{"formula": "4H-PbI2", "sg": "P63mc", "xc": "DFT-HSE06", "theoretical band gap Eg [eV]": 2.92, "lab value": "PbI2 (P63mc): band gap = 2.44 eV (nanostructure, 27 nm, band-edge photoluminescence peak wavelength)"}